DFT results

Formula; Space group; System; Method; Remark; Result; expt.
intermetallic Mo₄Ag; I4/m, #87; -; PBEsol; -; "D(E) averaged from about 0.2 eV below to about 0.2 eV above EF 0.921 states/eV per atom; G_Hill 69.61 GPa; VRH-averaged elastic modulus E 190.1 GPa; elastic constant C11 327.2 GPa; elastic constant C12 168.1 GPa; elastic constant C13 195.1 GPa"; -
Ta4Au; Fmmm; -3% biaxial strain in the (010) plane, other dimensions held; r²SCAN+SOC; -; D(E) averaged from about 0.2 eV below to about 0.2 eV above EF 0.816 states/eV per atom; -
lead titanium ruthenium oxide (PbTi₂RuO₆); Fm3̄m, #225; at 8 GPa; LDA; -; "D(E) averaged from about 0.2 eV below to about 0.2 eV above EF 0.402 states/eV per atom; spin polarization near the Fermi level -99.85 %; maximum local spin moment 3.062 μB"; -
intermetallic La₅CoSn; P4/mmm, #123; -3.6% biaxial strain in the (001) plane, other dimensions held; LDA; -; "D(E) averaged from about 0.2 eV below to about 0.2 eV above EF 1.130 states/eV per atom; half-trace of the in-plane stress tensor (compression negative) -5.471 GPa"; -
K2NiF4-type CrSr₂O₄; -; -; r2SCAN; -; "D(E) averaged from about 0.2 eV below to about 0.2 eV above EF 0.395 states/eV per atom; spin polarization near the Fermi level 100 %; maximum local spin moment 1.771 μB"; -
NiAuSnSb; P3m1; -; OFR2; -; "D(E) averaged from about 0.2 eV below to about 0.2 eV above EF 0.439 states/eV per atom; mean carrier speed at the Fermi energy 7.013 10⁵ m/s"; -
intermetallic PdMn₈; I4/mmm, #139; on the lattice of PdNi8; HSE06; doubtful: it relaxed to a cell whose proportions differ from the given one's by over 8%; D(E) averaged from about 0.2 eV below to about 0.2 eV above EF 0.752 states/eV per atom; -
Hf₃S₃Se₂Te; P3m1, #156; -; HSE06+D3(BJ); -; D(E) averaged from about 0.2 eV below to about 0.2 eV above EF 0.142 states/eV per atom; -
strontium lithium aluminum silicide (Sr₂Li₃Al₄Si); P4̄m2, #115; on the lattice of Sr2Zn3Al4Si; r2SCAN; -; D(E) averaged from about 0.2 eV below to about 0.2 eV above EF 0.400 states/eV per atom; -
CrIr; P4/mmm; -; PBEsol; -; "D(E) averaged from about 0.2 eV below to about 0.2 eV above EF 0.933 states/eV per atom; mean carrier speed at the Fermi energy 4.251 10⁵ m/s; G_Hill 195.1 GPa; VRH-averaged elastic modulus E 491.0 GPa; elastic constant C11 704.0 GPa; elastic constant C12 83.27 GPa"; -
L12 Fe₃Ge; -; -1% uniaxial strain along [111]; LDA; -; "D(E) averaged from about 0.2 eV below to about 0.2 eV above EF 0.940 states/eV per atom; mean carrier speed at the Fermi energy 2.090 10⁵ m/s; spin polarization near the Fermi level -67.54 %; maximum local spin moment 2.103 μB"; unstrained Fe3Ge (Pm-3m): ordered moment 2.2 μB (for Fe, magnetization and Mossbauer spectroscopy)
intermetallic La₂FeIr₄Sn₃; P4̄m2, #115; on the lattice of La2FeIr4Ge3; r2SCAN; -; "D(E) averaged from about 0.2 eV below to about 0.2 eV above EF 0.571 states/eV per atom; spin polarization near the Fermi level -23.62 %; G_Hill 48.18 GPa; VRH-averaged elastic modulus E 135.6 GPa; elastic constant C11 288.1 GPa; elastic constant C12 198.1 GPa"; -
RuCo2Ni2Al5; P4mm; -; r2SCAN; -; "D(E) averaged from about 0.2 eV below to about 0.2 eV above EF 0.370 states/eV per atom; spin polarization near the Fermi level 24.47 %; maximum local spin moment 0.668 μB"; -
zirconium gold aluminum silicide (Zr₃AuAl₃Si₂); P6̄2m, #189; -; LDA; -; D(E) averaged from about 0.2 eV below to about 0.2 eV above EF 0.619 states/eV per atom; -
intermetallic WRuIr₂; P4/mmm, #123; on the lattice of WRuNi2; MS2; -; "D(E) averaged from about 0.2 eV below to about 0.2 eV above EF 0.419 states/eV per atom; mean carrier speed at the Fermi energy 6.250 10⁵ m/s"; -
intermetallic La₃Rh₂InGa₂; Amm2, #38; -; LDA; -; D(E) averaged from about 0.2 eV below to about 0.2 eV above EF 0.824 states/eV per atom; -
AlNb₄C₂As; P6̄m2, #187; (112̄0) surface, 8.0 Å film; HSE12s; -; D(E) averaged from about 0.2 eV below to about 0.2 eV above EF 0.507 states/eV per atom; -
intermetallic Nb₃VSn₂; Amm2, #38; on the lattice of HfNb3Sn2; optB86b-vdW; -; D(E) averaged from about 0.2 eV below to about 0.2 eV above EF 0.570 states/eV per atom; -
intermetallic Mg₃Y₃PtCu₂; P6̄2m, #189; -; HSE06; -; D(E) averaged from about 0.2 eV below to about 0.2 eV above EF 0.758 states/eV per atom; -
intermetallic Pd₃Rh; Pm3̄m, #221; -; HSE06; -; D(E) averaged from about 0.2 eV below to about 0.2 eV above EF 1.211 states/eV per atom; -
intermetallic HfNiGa; P6̄2m, #189; +3% uniaxial strain along [0001], other dimensions held; WC; -; D(E) averaged from about 0.2 eV below to about 0.2 eV above EF 0.410 states/eV per atom; -
lanthanum ruthenium germanide (LaRu₂Ge₂); I4/mmm, #139; -; LDA (VWN); -; D(E) averaged from about 0.2 eV below to about 0.2 eV above EF 0.466 states/eV per atom; -
cadmium manganese oxide (CdMnO₃); I4/mcm, #140; on the lattice of CdTiO3; PBEsol; -; "D(E) averaged from about 0.2 eV below to about 0.2 eV above EF 0.158 states/eV per atom; spin polarization near the Fermi level 94.58 %; maximum local spin moment 2.754 μB"; -
ordered In₀.₂₅Ga₀.₇₅Y; P4/mmm, #123; -; AM05; -; D(E) averaged from about 0.2 eV below to about 0.2 eV above EF 0.469 states/eV per atom; -
nickel silver tin antimonide (Ni₂Ag₂SnSb); P4mm, #99; on the lattice of Ag2Au2SnSb; LDA; -; D(E) averaged from about 0.2 eV below to about 0.2 eV above EF 0.624 states/eV per atom; -
barium antimonide (BaSb); P6₃/mmc, #194; -; LDA; -; "D(E) averaged from about 0.2 eV below to about 0.2 eV above EF 1.341 states/eV per atom; mean carrier speed at the Fermi energy 2.935 10⁵ m/s"; -
Ag2Cu3; P4/nmm; (001) surface, 16.4 Å film; r2SCAN; -; D(E) averaged from about 0.2 eV below to about 0.2 eV above EF 0.286 states/eV per atom; -
intermetallic Zr₃Ga₃Al₂; Pmmm, #47; -; optB86b-vdW; -; D(E) averaged from about 0.2 eV below to about 0.2 eV above EF 0.506 states/eV per atom; -
intermetallic MgTaPt₆; P4/mmm, #123; -; BLYP; -; D(E) averaged from about 0.2 eV below to about 0.2 eV above EF 0.544 states/eV per atom; -
intermetallic Zr₂AuZn; P4/mmm, #123; -; HSE12s; -; "D(E) averaged from about 0.2 eV below to about 0.2 eV above EF 0.815 states/eV per atom; mean carrier speed at the Fermi energy 3.920 10⁵ m/s"; -
intermetallic BaZnGa₂In; I4̄m2, #119; on the lattice of BaZnGa2Al; SOGGA; -; D(E) averaged from about 0.2 eV below to about 0.2 eV above EF 0.273 states/eV per atom; -
TiTa2Nb2; C2/m; (100) surface, 6.7 Å film; HISS; -; D(E) averaged from about 0.2 eV below to about 0.2 eV above EF 0.952 states/eV per atom; -